PBE predicts that AcPd2In3 [Cmcm] has a net magnetization of 0.00 μB per atom.
PBE+D3(BJ) predicts that a free-standing 2D crystal of ordered Sn0.5Ge0.5Bi2Se4 [Cm] (2 monolayers) has a cleaving energy of 0.45 J/m^2.
r2SCAN predicts that SrRh3Ga2 [P6/mmm] has a lowest optical phonon frequency at Γ of 59 cm^-1 and a maximum zone-center phonon frequency without the nonanalytic correction of 274 cm^-1.
PBEsol gives Nb2HfC [P63/mmc] a lowest q = 0 optical phonon frequency ν_opt (minus sign if imaginary) of -58.75 cm^-1.
PET-OMAD-S (machine-learned potential) predicts that CuIr [P4/mmm] has a K_0 of 234 GPa.
a learned potential, quasi-harmonic to first order, on a structure that the potential relaxed and DFT didn't gives Cs2Mo3As3 [P-6m2] an average linear thermal expansion coefficient at room temperature (machine-learning potential) of 15.2 ppm/°C, a mean α_L (ML potential, 300–1000 K) of 15.5 ppm/°C, a Grüneisen parameter γ at room temperature (MLIP) of 1.17, a thermal pressure coefficient αK_T at room temperature (MLIP) of 1.68 MPa/K, a linear thermal expansion coefficient along the a axis at room temperature from a machine-learning potential of 17.4 ppm/°C and an α_b (300 K, MLIP) of 17.4 ppm/°C.
B3LYP gives ScYGaN3 [P3m1] a calculated energy band gap of 2.32 eV.
HSE06 predicts that zinc sulphate (ZnSO4) [I-4] has a net magnetization of 0.00 μB per atom.
PBE gives the (001) surface of ZrTiAs [P4/nmm] a surface formation energy of 1.94 J/m^2.
r2SCAN gives lithium tetrafluoroborate (LiBF4) [Pnma] (window: 50 320) a maximum zone-center phonon frequency without the nonanalytic correction of 1154 cm^-1.
r2SCAN predicts that LiBaRhF6 [P312] has an ε_inf of 2.39, a lowest optical phonon frequency at Γ of 64 cm^-1, a top of the phonon spectrum at Γ with the LO–TO correction applied of 593 cm^-1 and a mean polar phonon frequency of 87 cm^-1.
r2SCAN+rVV10 gives FeGa2O4 [Imma] a density of 5.96 g/cm3, a formation energy with respect to competing phases of 56 meV per atom, a cohesion energy of 5.09 eV per atom and a density of states at the Fermi level of 0.10 per eV per atom.
r2SCAN+rVV10 gives Ca3SbAs [R-3] a formation energy from the elements of -1.22 eV per atom.
PBE predicts that defect chalcopyrite zinc gallium telluride [I-4] has a m_h* (harmonic average over directions) of 0.209 m_e.
GLLB-SC predicts that zincite (zinc oxide) (-0.8% biaxial strain parallel to (0001)) has a calculated minimum direct band gap of 2.305 eV. As measured, unstrained ZnO (adamantine, P63mc) has a band gap of 3.3 eV (300 K).
HSE06 predicts that Li2MoO3(TeO3) [P-3] has a calculated energy band gap of 4.61 eV.
r2SCAN gives hcp Mg [P63/mmc] a volume per atom of 22.6 Å^3/atom. Experiment gives it a volume of 23.79 Å³/atom (diffraction).
r2SCAN+rVV10 gives chromium(II) selenide (CrSe) [P42/mmc] a max. atomic moment of 3.52 μB, a volume magnetization μ_0M of 0.99 T and a min(E_non-FM) − E_FM of 2.5 meV per magnetic atom. Experiment gives CrSe (phase not stated) an ordered moment of 2.9 μB (for Cr, in the basal plane, only the component perpendicular to c; non-collinear umbrella structure, total moment is larger, neutron diffraction).
LDA gives V [Im-3m] (at 12 GPa) a K_0 of 252 GPa. Experiment gives V (Im-3m) at ambient pressure a bulk modulus of 158 GPa.
PBEsol predicts that magnesium cyanamide (MgCN2) [R-3m] (+1.2% biaxial strain parallel to (0001)) has a K_0 of 95 GPa.
PET-OMat-S (machine-learned potential) predicts that MoPtNi [Imm2] has a K_0 of 244 GPa.
PBEsol0 gives TiSiC2 [P-4m2] a calculated energy band gap of 2.26 eV.
r2SCAN predicts that LuMoF6 [P4/m] has a formation energy from the elements of -3.44 eV per atom.
r2SCAN predicts that zirconium silicon sulfide (ZrSiS) [P4/nmm] has a modulus of rigidity of 94 GPa and an E-modulus of 228 GPa.